Simulation summary

SnO (Pmn21), sheet, 4 layers by rVV10 => cleavage energy 0.42 J/m²
InAl3As4 (R3m), Sn substituting for As (site 4 of 4), 25% Sn by LDA (remark: doubtful) => net spin moment of the cell 0.298 μB, largest spin moment on one atom 0.196 μB
NiGeB<sub>2</sub>O<sub>6</sub> (R-3) by r²SCAN+U => volume 8.6 Å³ per atom
AgNaO<sub>2</sub> (Cmme) by r2SCAN => net magnetic moment 0.00 μB per atom
Pd/Ag(111) with an interlayer of Rh by PBE => d-band centre -1.91 eV, lowest exchange energy with the second layer -0.12 eV, height of OH above the scaling line -0.22 eV, overpotential of oxygen reduction 1.34 V
Fe<sub>3</sub>Ca<sub>2</sub>O<sub>7</sub> (R3m) by r²SCAN+U => calculated band gap 3.63 eV
BaSbO<sub>3</sub> (R-3) by HSE06 => calculated least direct gap 2.72 eV [measured: BaSbO3 (breathing-distorted cubic perovskite, Fm-3m): smallest direct gap = 2.54 eV (powder, 300 K, diffuse reflectance spectroscopy)]
KTaP<sub>2</sub>O<sub>8</sub> (C2/c), temperature: 300 by r2SCAN => lattice thermal conductivity in its best direction at 300 K by the Boltzmann equation in r2SCAN 1.27 W/(m K), mean lattice thermal conductivity with one isotope of each element at 300 K by the Boltzmann equation in r2SCAN 0.96 W/(m K), share of the heat-carrying phonons' scattering that is by four-phonon collisions at 300 K by the Boltzmann equation in r2SCAN 29 %, free path beyond which half of the heat is carried at 300 K by the Boltzmann equation in r2SCAN 2.7 nm
Y<sub>3</sub>LaO<sub>6</sub> (R3) by PBE => density 5.40 g/cm³, energy above competing phases 55 meV/atom, cohesive energy 7.04 eV/atom
Te<sub>2</sub>Se (C2), substitutional Br impurity at the Se site, site fraction 1/8 by PBE => calculated gap between filled and empty levels 0.000 eV
ZnSbO<sub>2</sub>Cl (Cmcm) by r²SCAN+D4 => formation energy -1.43 eV per atom
Bi<sub>3</sub>K<sub>3</sub>Cs (P6<sub>3</sub>/m) by r2SCAN => net magnetic moment 0.00 μB per atom
cassiterite (SnO<sub>2</sub>), (001) in-plane biaxial strain of +0.75% by PBEsol => lowest optical phonon at the zone centre (negative if imaginary) 103.1 cm⁻¹, mean lattice thermal conductivity at 300 K 36.68 W/(m K), lattice thermal conductivity across the c axis at 300 K 29.95 W/(m K), lattice thermal conductivity along the c axis at 300 K 50.15 W/(m K), mean lattice thermal conductivity at 300 K with a single isotope of each element 38.69 W/(m K) [measured: unstrained SnO2 (P42/mnm): thermal conductivity = 0.311 W/(cm K) (ceramic, 315 K, 98 wt% SnO2, bulk density 6.5 g/cm3), thermal conductivity = 98 W/(m K) (along c, 300 K); unstrained SnO2 (rutile, P42/mnm): thermal conductivity = 55 W/(m K) (in the basal plane)]
Ir<sub>3</sub>Te<sub>5</sub>Se (R3) by r2SCAN => calculated band gap 0.00 eV
AlAu<sub>4</sub> (I4/m) by PBE => formation energy -0.20 eV per atom
CsRbSe (F-43m) by r²SCAN+rVV10 => net magnetic moment 0.00 μB per atom
MgLa<sub>2</sub>O<sub>4</sub> (Cmce) by HSE06 => calculated least direct gap 4.67 eV
GaPt<sub>2</sub>USi (I4mm) by r2SCAN => net magnetic moment 0.00 μB per atom
HgCd<sub>2</sub>SeTe<sub>2</sub> (I-4m2) by Stillinger-Weber (force field) => volume 31.7 Å³ per atom
TaHfC<sub>2</sub> (P4/mmm), (1,1) superlattice by PBEsol => resistivity from phonons at 300 K (along c) 12.77 μΩ cm, electron-phonon coupling constant λ 0.552, electrons' mean free path at 300 K 6.969 nm
As<sub>2</sub>Te<sub>2</sub>S (R-3m) by r²SCAN+D4 => net magnetic moment 0.00 μB per atom
Li3VS4 (Pmn21), start: r²SCAN by G₀W₀@r²SCAN => least direct gap by G0W0 from r2SCAN 3.35 eV, excess of the least direct gap over the band gap by G0W0 from r2SCAN 0.13 eV
AlScN<sub>2</sub> (P4/nmm) by LAK (remark: doubtful: it includes the strain energy of another functional's geometry) => formation energy -1.61 eV per atom
CuMgMn3O8 (C2/m) by r2SCAN => net magnetic moment 0.00 μB per atom
Lu<sub>2</sub>SbSe<sub>2</sub>I<sub>5</sub> (Pm) by rev-vdW-DF2 => formation energy -1.02 eV per atom
fcc Rh by r2SCAN => net magnetic moment 0.00 μB per atom
In<sub>2</sub>BP<sub>3</sub> (I-4m2) by PBE => volume 20.7 Å³ per atom
Ni<sub>5</sub>PbGeBi (I4mm) by r²SCAN+rVV10 => density 10.03 g/cm³, energy above competing phases 75 meV/atom, cohesive energy 4.34 eV/atom, states at Fermi level 0.56 per eV per atom
Fe<sub>2</sub>BaO<sub>4</sub> (C2) by r²SCAN+U => formation energy -2.06 eV per atom
Ga<sub>2</sub>AsP (P-4m2), (3,3) superlattice by HSE06@PBE => calculated band gap 1.88 eV [measured: GaP0.5As0.5 (alloy, F-43m): band gap = 2.05 eV]
hcp Ru (P63/mmc), at 9 GPa by PBEsol (remark: without LO-TO splitting) => highest zone-center phonon frequency 285 cm⁻¹
Cs2TiS3 (Cmcm) by r²SCAN+rVV10 => volume 30.6 Å³ per atom